Calculated properties

Compound; Symmetry; Case; Theory; Remark; Result; measured
V3C2; Cmcm; -; SevenNet-0 (machine-learned potential); without LO-TO splitting; highest phonon wavenumber at q = 0 (without LO–TO splitting) 594 cm⁻¹; -
Sr2ZnBiAs; Cmc21; at 300 K; r²SCAN+rVV10; -; "50% quantile of the κ_L-weighted phonon frequency distribution for a 100 nm grain size 42 cm⁻¹; 90% quantile of the κ_L-weighted phonon frequency distribution for a 100 nm grain size 113 cm⁻¹"; -
ZnCN2; I-42d; -; r²SCAN; -; "maximum longitudinal piezoelectric modulus e 0.24 C m⁻²; maximum longitudinal piezoelectric coefficient d_33* 4.7 pC/N; largest shear piezoelectric modulus d 12.5 pC/N; absolute value of the hydrostatic piezoelectric charge coefficient 0.0 pC/N; maximum longitudinal piezoelectric voltage coefficient 77.6 mV m/N; maximum k_t² 0.7 %"; -
Cs2NaInP2; Ibam; -; r²SCAN+rVV10; -; "E_hull 0.0 meV/atom; cohesive energy per atom 2.69 eV/atom; mass density 4.21 g/cc"; -
pyrite-type NiS2; Pa-3; -; PBE+D3; D3 may have made this false; "second-order elastic constant C33 176 GPa; second-order elastic constant C44 59.7 GPa; second-order elastic constant C66 59.7 GPa"; -
Xe(100) on top of Sr4As2O(001); -; -; r²SCAN+rVV10; -; "work per unit area to separate the interface into two free surfaces 0.147 J m-2; shortest distance across the interface 3.80 angstrom; interfacial dipole energy -0.335 eV"; -
K2TiI2Br4; C2/m; -; r²SCAN+rVV10; -; "mean Bader atomic volume of potassium 22.8 Å^3; mean Bader atomic volume of titanium 9.5 Å^3; mean Bader atomic volume of iodine 46.7 Å^3; mean Bader atomic volume of bromine 37.6 Å^3"; -
double perovskite Ca2InTaO6; -; -; r²SCAN; -; "average on-site force constant of Ca 123 N/m; average on-site force constant of In 280 N/m; average on-site force constant of Ta 495 N/m; average on-site force constant of O 194 N/m"; -
Mg2Co3Ga; R-3m; -; r²SCAN; -; volume per atom 13.9 Å³/atom; -
Fe2MnGa; P4/mmm; -; r²SCAN; -; "interband ε_2 at 3 eV 11; interband ε_2 at 5 eV 7.3"; -
Pb2MgSTeSe; Cm; -; HSE; -; theoretical bandgap energy 0.85 eV; -
Yb2Co12P7; P-6; -; r²SCAN; -; N(E_F) 0.46 per eV per atom; -
SrGeRuO5; C2/c; -; r²SCAN; -; "E_hull 18 meV/atom; cohesive energy per atom 5.28 eV/atom; mass density 5.52 g/cc"; -
YRuSi; P4/nmm; (100) surface plane, 18.7-Å-thick slab; HISS; doubtful: it includes the strain energy of another functional's geometry; E_surf 1.97 J m-2; -
YScO3; Pnma; -3% uniaxial strain along [001], other dimensions held; GGA-PBEsol; -; "median photon energy of the optical transitions 8.368 eV; E_strained − E_unstrained 10.69 meV/atom; longitudinal stress in uniaxial tension (+) or compression (−) -9.005 GPa"; -
CaWF6; R-3; -; r²SCAN+U; -; local magnetic moment on W 0.96 μB; -
C10H14N2O4; P-1; -; r²SCAN+rVV10; -; "mean Bader atomic volume of carbon 8.2 Å^3; mean Bader atomic volume of hydrogen 4.8 Å^3; mean Bader atomic volume of oxygen 15.9 Å^3; mean Bader atomic volume of nitrogen 12.8 Å^3"; -
Hf3ZrCrFeAl6; P3m1; -; r²SCAN; -; r²SCAN-calculated μ_0M_s 0.05 T; -
C6H2BrF3; Pc; -; r²SCAN+rVV10; -; "E_hull 290 meV/atom; cohesive energy per atom 5.07 eV/atom; mass density 2.35 g/cc"; -
MgHgS2; P3m1; -; r²SCAN; signs depend on the cell's orientation; "Pockels coefficient r22 6.71 pm/V; Pockels coefficient r33 2.66 pm/V; Pockels coefficient r13 -2.43 pm/V; Pockels coefficient r51 -2.21 pm/V"; -
rock salt InN; Fm-3m; (001)-plane biaxial strain: -2.4%; r²SCAN; without LO-TO splitting; highest phonon wavenumber at q = 0 (without LO–TO splitting) 368 cm⁻¹; InN (F-43m): highest zone-centre phonon = 457 cm⁻¹ (film, Raman scattering)
hexagonal Mn3Sn; P63/mmc; -; r²SCAN; -; "interband ε_2 at 3 eV 12; interband ε_2 at 5 eV 9.2"; -
Ge3Te2Se; P3m1; -; r²SCAN+rVV10; -; CBM effective mass 0.19 m0; -
Mg2CoZn2Ag; C2/m; -; HSE; -; lowest Γ-point phonon frequency excluding acoustic modes (imaginary reported as negative) 62.06 cm⁻¹; -
InGaAlSb3; Cm; -; evGW0@PBEsol; -; "theoretical widest band gap in the vicinity of the Fermi level 0.904 eV; theoretical occupied-unoccupied gap 0.904 eV"; -
Li8TaNb7O24; R3; vacant Li site, site 3a: 0 0 0; r²SCAN with HSE06 band edges; -; "unpaired electron number in the q = +2 state 1; unpaired electron number in the q = +1 state 0.00; unpaired electron number in the q = -1 state 0.00"; -
Rh2PtIn; I4/mmm; -; r²SCAN; -; volume per atom 15.5 Å³/atom; -
YRu2Ga2; I4/mmm; -; r²SCAN; -; "NN Ru–Ga separation 2.49 angstrom; NN Y–Ga separation 3.04 angstrom"; -
La2H4S; R-3m; -; r²SCAN; -; valence-band separation E_v1 − E_v2 1.00 eV; -
Zr2Mn3Ni; R-3m; (20-25) surface plane; r²SCAN; -; E_surf 2.16 J m-2; -
YZrCo6B4; Pmmm; -; r²SCAN; the magnetic order is undecided; magnetization M 0.02 μB per atom; -
C12H17Cl2N2O3Re; P1; -; r²SCAN+rVV10; -; NN Re–Cl separation 2.34 angstrom; -